DFT results

1. TiSnO3 (I4/m): r²SCAN+rVV10 calculated minimum direct band gap 1.42 eV, calculated Eg (with SOC) 1.41 eV [observed: TiSnO3 (R-3): band gap 1.82 eV (powder, diffuse reflectance)]
2. monoclinic lanthanum oxyorthosilicate (La₂SiO₅) (P2₁/c): hybrid DFT (HSE06) calculated minimum direct band gap 6.30 eV, calculated Eg (with SOC) 6.22 eV [observed: optical gap 4.94 eV (undoped, indirect-allowed Tauc plot, diffuse reflectance)]
3. tetragonal Ba2 Ge1 Si1 Zn2 (P4mm): DFT (r2SCAN) heat of formation -0.48 eV per atom
4. monoclinic Ba1 Bi1 La1 O6 Sr1 (Cm): G0W0+BSE (remark: doubtful) EB of the lowest-lying direct exciton 0.744 eV
5. cubic Pd1 Rh1 Sb1 Sc1 (F4̄3m): DFT (r2SCAN) bulk modulus B 147 GPa
6. monoclinic Ba3 Se9 Ta2 (P2₁/c): hybrid DFT (HSE06) calculated minimum direct band gap 1.92 eV, calculated Eg (with SOC) 1.89 eV, calculated spin-orbit-corrected direct band-gap energy 1.89 eV [observed: band gap 1.6 eV (monoclinic Ba3TM2Se9 type, powder, 298 K, UV-vis diffuse reflectance)]
7. monoclinic Cd2 Cl6 Mg3 Zn1 (C2/m): rVV10 (remark: doubtful: it includes the strain energy of another functional's geometry) heat of formation -1.39 eV per atom
8. Al8Ge (I4/mmm): r²SCAN+rVV10 heat of formation 0.06 eV per atom
9. orthorhombic Be1 Hg1 Se2 (Pna2₁): DFT (r2SCAN) principal EFG component Vzz at the Be site 0.049 ×10²¹ V/m², Be quadrupolar asymmetry parameter ηQ 0.12, magnitude of e²qQ/h at the Be site 0.063 MHz
10. tetragonal Ca1 Ni1 P2 Rh1 (I4/mmm): DFT (r2SCAN) ε′(633 nm) -5.6, imaginary permittivity ε″ at 633 nm 19
11. tetragonal Ag1 F4 La1 (P4/mmm), electrons: r²SCAN + SOC thermoelectric power (TEP) at 600 K with doping of 1e+18 per cubic centimetre -512 uV/K, thermoelectric power (TEP) at 600 K with doping of 1e+19 per cubic centimetre -316 uV/K, thermoelectric power (TEP) at 600 K with doping of 1e+20 per cubic centimetre -138 uV/K
12. rhombohedral C3 Ga2 Zr5 (R3̄m): DFT (r2SCAN) shear modulus 105 GPa, Young's modulus (Y) 253 GPa
13. orthorhombic I2 O4 Sr3 Te1 (Amm2): DFT (r2SCAN) b-axis electron effective mass 0.66 mₑ, effective mass of electrons along the crystallographic a axis 0.67 mₑ, electron m* (∥ c) 24 mₑ
14. monoclinic Bi4 Pt3 (C2/m): r²SCAN+rVV10 width of the hyperbolic region 0.00 eV, mean imaginary part of the interband dielectric function from 800 to 2500 nm 55
15. tetragonal Au1 Cu1 Pt2 (P4/mmm): EAM (force field) (remark: without LO-TO splitting) ω_max(Γ) 214 1/cm
16. trigonal Ge1 Ir1 O6 Sr1 (P3̄1c), temperature: 600 K: DFT (r2SCAN) heat-carrier mean free path (median) 14 nm, median velocity of the phonons responsible for heat conduction 2.7 km s⁻¹, median lifetime of the phonons responsible for heat conduction 5.4 ps
17. rhombohedral Bi3 S6 Sc1 (R3̄): DFT-PBEsol static dielectric constant κ 36.1
18. As2 Mg1, (001) film, roughly 8 Å in thickness, outermost As sites occupied by Bi: HISS calculated minimum vertical band gap 1.827 eV
19. rhombohedral Be17 Hf2 (R3̄m): DFT (r2SCAN) ε2^inter(0.5 eV) 49, ε2^inter(0.75 eV) 35, ε2^inter(1 eV) 27, ε2^inter(1.25 eV) 25, ε2^inter(1.5 eV) 23, ε2^inter(2 eV) 20
20. rhombohedral Se2 Te1 (R3̄m), uniaxial [11̄00] strain of +0.5%: DFT (LDA) strain energy 0.126 meV per atom, stress along the uniaxial loading direction (positive for tension) 0.302 GPa
21. CsRbSiTeSe2 (C2/m): r²SCAN+rVV10 density-of-states mass of conduction electrons 1.0 mₑ, CB effective density of states at 300 K 2.7e+19 per cm³, ΔE to next CB 0.73 eV, mh* 1.4 mₑ, valence-band density-of-states effective mass 1.4 mₑ, 300 K effective density of valence-band states NV 4e+19 per cm³
22. orthorhombic F6 N1 O2 P1 (Cmmm), at 0.5 gigapascals: SevenNet-0+D3(BJ) (machine-learned potential) mean atomic volume 12.2 Å³ per atom
23. Ag4HgGe2S7 (Cc), Ge vacancy, site 4a at 0.35 0.33 0.78, in the growth that favours it most: r²SCAN with HSE06 band edges (remark: further charges may be stable) formation energy in the +2 charge state with the Fermi level at the valence band maximum 0.18 eV, formation energy in the +1 charge state with the Fermi level at the valence band maximum 0.67 eV, formation energy in the 0 charge state with the Fermi level at the valence band maximum 1.66 eV, formation energy in the -1 charge state with the Fermi level at the valence band maximum 3.07 eV, formation energy in the -2 charge state with the Fermi level at the valence band maximum 3.73 eV, formation energy in the -3 charge state with the Fermi level at the valence band maximum 5.50 eV
24. orthorhombic magnesium silicon phosphide (MgSiP₂) (Pna2₁), terbium substituting for magnesium (Tb_Mg), optimal growth conditions for forming the defect: r²SCAN with HSE06 band edges formation energy in the +1 charge state with the Fermi level at the valence band maximum 0.14 eV, formation energy in the 0 charge state with the Fermi level at the valence band maximum 2.30 eV, formation energy in the -1 charge state with the Fermi level at the valence band maximum 4.77 eV, formation energy in the -2 charge state with the Fermi level at the valence band maximum 7.59 eV, formation energy in the -3 charge state with the Fermi level at the valence band maximum 10.82 eV